Calculated properties

With HSE06, we obtain for a (10-10)-oriented surface of MgRbCl3 in #194 (outermost layer Rb2Cl2, subsurface 2 Cl, from the bulk band edges) an E_vac − E_CBM of 0.73 eV. Calculations on a (110)-oriented surface of ullmannite-type IrBiSe (outermost layer Bi, subsurface IrBiSe, from the bulk band edges) with r²SCAN yield an E_vac − E_CBM of 3.97 eV. Calculations on a (111)-oriented surface of double perovskite In2MnNiO6 (outermost layer 3 O, subsurface O, from the bulk band edges) with HSE06 yield an E_vac − E_CBM of 4.42 eV. Calculations on the (100) surface of CdZnTe2 in P-4m2 (ending in ZnTe over CdTe, from the bulk band edges) with r2SCAN+rVV10 yield an E_vac − E_CBM of 4.06 eV. Calculations on a (100)-oriented surface of SnPb2S3 in #44 (8.3 Å film) with r²SCAN yield an E_vac − E_CBM of 3.36 eV. Calculations on a (11-20)-oriented surface of LaLi2NaP2 in #164 (10.7 Å film) with HSE06 yield an E_vac − E_CBM of 2.55 eV. Calculations on a (001)-oriented surface of RbO3 in #14 (outermost layer O, subsurface O and Rb, from the bulk band edges) with HSE06 yield an E_vac − E_CBM of 3.14 eV. Calculations on the (010) surface of Ga2AlP2Sb in Imm2 (12.0 Å film) with HSE06 yield an E_vac − E_CBM of 4.12 eV. With r²SCAN, we obtain for the (101) surface of BeAl2SiN4 in I-42m (ending in half a plane of Be over N, from the bulk band edges) an E_vac − E_CBM of 2.43 eV. With WC, we obtain for the (010) surface of Ca2CdSb2 in Pnma (9.2 Å film) an E_vac − E_CBM of 3.08 eV. With r²SCAN, we obtain for a (01-12)-oriented surface of 3R-InAgO2 (outermost layer O, subsurface AgIn, from the bulk band edges) an E_vac − E_CBM of 4.91 eV. Calculations on the (10-12) surface of GdCuO2 in P63/mmc (ending in half a plane of O over half a plane of O and CuO, from the bulk band edges) with HSE06 yield an E_vac − E_CBM of 1.72 eV. Calculations on a (100)-oriented surface of Si2CN4 in #41 (outermost layer N, subsurface Si, from the bulk band edges) with HSE06 yield an E_vac − E_CBM of 1.91 eV. Calculations on a (110)-oriented surface of Hg3SnSe4 in #31 (11.4 Å film) with r²SCAN yield an E_vac − E_CBM of 3.79 eV. Calculations on the (111) surface of In3GaO6 in Ia-3 (ending in 3 O over 3 O and 6 O, from the bulk band edges) with r²SCAN yield an E_vac − E_CBM of 5.06 eV. With HSE06, we obtain for the (01-11) surface of Mg3Nb6O11 in P-3m1 (ending in half a plane of Mg over Nb4O5, from the bulk band edges) an E_vac − E_CBM of 2.93 eV. With PBEsol, we obtain for a nanosheet of ordered PbSe0.75Te0.25 (remark: doubtful) an E_vac − E_CBM of 3.34 eV. Calculations on a (001)-oriented surface of pyrite-type GeN2 (9.4 Å film) with N12 yield an E_vac − E_CBM of 3.48 eV. Calculations on the (0001) surface of W2SeS3 in P-6m2 (ending in Se over W, from the bulk band edges) with r2SCAN+rVV10 yield an E_vac − E_CBM of 4.11 eV. Calculations on a (110)-oriented surface of CaC4O4 in #141 (9.7 Å film) with PBEsol yield an E_vac − E_CBM of 3.60 eV. Calculations on a (100)-oriented surface of SrKPS4 in #62 (outermost layer K, subsurface S, from the bulk band edges) with HSE06 yield an E_vac − E_CBM of 1.32 eV. With HSE06, we obtain for a (100)-oriented surface of BiLaBa2O6 in #12 (outermost layer 2 O, subsurface LaBi, from the bulk band edges) an E_vac − E_CBM of 2.36 eV. Calculations on a (0001)-oriented surface of PrKS2 in #166 (outermost layer a half-occupied layer of K, subsurface S, from the bulk band edges) with r2SCAN+rVV10 (remark: 4f levels left out) yield an E_vac − E_CBM of 0.04 eV. Calculations on a (100)-oriented surface of PtGeSeS2 in #12 (outermost layer S, subsurface PtS, from the bulk band edges) with r2SCAN+rVV10 yield an E_vac − E_CBM of 4.70 eV. Calculations on a (001)-oriented surface of MoRh2O6 in #136 (9.0 Å film) with HSE06 (remark: doubtful) yield an E_vac − E_CBM of 3.72 eV. Calculations on the (11-20) surface of Li2ZrF6 in P-31m (10.0 Å film) with r²SCAN yield an E_vac − E_CBM of 2.17 eV. Calculations on a (001)-oriented surface of BaNCOI in #62 (17.7 Å film) with TM (remark: doubtful: the result may have an error that comes from the set-up or the analysis) yield an E_vac − E_CBM of 1.94 eV. Calculations on a nanosheet of InSbSTe2 in #6 (1 layer) with r2SCAN+D3(BJ)-ATM+SOC (remark: doubtful) yield an E_vac − E_CBM of 4.85 eV. Calculations on the (110) surface of Cs3InP2 in P-1 (ending in Cs over Cs and 2 Cs, from the bulk band edges) with r2SCAN+rVV10 yield an E_vac − E_CBM of 0.76 eV. Calculations on a nanosheet of ZrSe2 in #166 (2 layers) with N12-SX yield an E_vac − E_CBM of 4.90 eV. In experiments on ZrSe2 (P-3m1), the surface electron affinity is 5.02 eV ((001) face, photoemission threshold minus known band gap). Calculations on a (10-14)-oriented surface of MgMnC2O6 in #148 (outermost layer O, subsurface O and MgMnC2O2, from the bulk band edges) with HSE06 yield an E_vac − E_CBM of 1.58 eV. Calculations on a (110)-oriented surface of ordered Hg0.5Zn0.5Te in #26 (outermost layer HgZnTe2, subsurface HgZnTe2, from the bulk band edges) with r2SCAN+rVV10 yield an E_vac − E_CBM of 4.59 eV.